Compound  Space group  System  measured  Theory  Remark  Atomic volume [Å^3/atom]
ZrHfNbN₃  P3m1  -  -  optPBE-vdW  -  11.6
IrIn₆  P4/mmm  -  -  PBEsol  -  23.6
TiNb₄Mo₃  P4/mmm  -  -  r²SCAN  -  16.8
Gd₃CuO₆  Cmc2₁  -  -  r2SCAN+U  -  13.8
Janus SnSSe  P3m1  +1% uniaxial strain along [11-20]  -  PET-OMAD-S+D3(BJ) (machine-learned potential)  doubtful: it relaxed to a cell whose proportions differ from the given one's by over 8%  22.3
Ba3Al2Sb4  Pnma  -  -  r2SCAN+rVV10  -  34.5
Na3Ca3AlP4  P63mc  -  volume = 23.24 Å³/atom (200 K, diffraction)  r²SCAN  -  23.2
Rb3ZnSbSe  R3m  -  -  r²SCAN  -  43.2
TaMnIr₂  Pmmm  at 8 GPa  -  PET-OMat-S (machine-learned potential)  not the ground state  14.2
In₂Ga₄PAs₅  Pmm2  -2.4% uniaxial strain along [001]  -  HSE06  -  24.0
Ga₃AlAs₃Sb  Cm  -  -  GFN1-xTB (tight binding)  -  24.6
NbP₂  C2/m  +0.5% biaxial strain in the (001) plane  -  PBEsol  -  15.7
KNaIrBr6  P312  -  -  r2SCAN+rVV10  -  31.8
LuSbO₂  C2/m  -  -  PBEsol  -  16.5
KCeAuS3  Cmcm  -  -  r2SCAN+rVV10  -  24.5
ordered Sn₀.₅Ge₀.₄Si₀.₁  I-4  -  -  MACE-MPA-0 (machine-learned potential)  -  28.2
Sn3S4  C2/m  -  -  r2SCAN+rVV10  -  24.2
KRbCd₂Ir₂Cl₁₂  C2  -  -  PBEsol  -  28.5
WMoAl2  Pmmm  -  -  PET-OMAD-S (machine-learned potential)  -  15.1
NbTe₃I  C2/c  -  -  r2SCAN+rVV10  -  33.6
Ag  C2/m  no spin  Ag (Fm-3m): volume = 16.87 Å³/atom (diffraction)  r2SCAN+rVV10  -  18.6
SnSi₃₅C₃₆  P3m1  -  -  HSE06+D3  -  10.2
V₃(PO₄)₂  P2₁/c  -  -  r2SCAN+U  -  12.9
Pb₄CGe₃  P-4m2  -1.5% biaxial strain in the (001) plane  -  rev-vdW-DF2  -  29.3
Sr₂UZnO₆  Fm-3m  -  -  PET-OMat-S (machine-learned potential)  -  14.4
Sn₂S₃  C2/m  -  Sn2S3 (Pnma): volume = 23.28 Å³/atom (diffraction)  optPBE-vdW  -  24.4
zinc-blende BeS  F-43m  -  -  revPBE+D3  -  13.7
KAuBrCl2  C2/m  -  -  r2SCAN+rVV10  -  28.7
HfTiVO₆  P4₂nm  -  -  r2SCAN+U  -  10.9
Sc4RuCo  I422  -  -  HSE06  -  19.2
ScNiAs  F-43m  -  -  LDA  -  15.4
C12H8O2S  C2/c  at 1 GPa  C12H8O2S (C2/c) at ambient pressure: volume = 10.61 Å³/atom (173 K, diffraction)  rVV10  -  9.7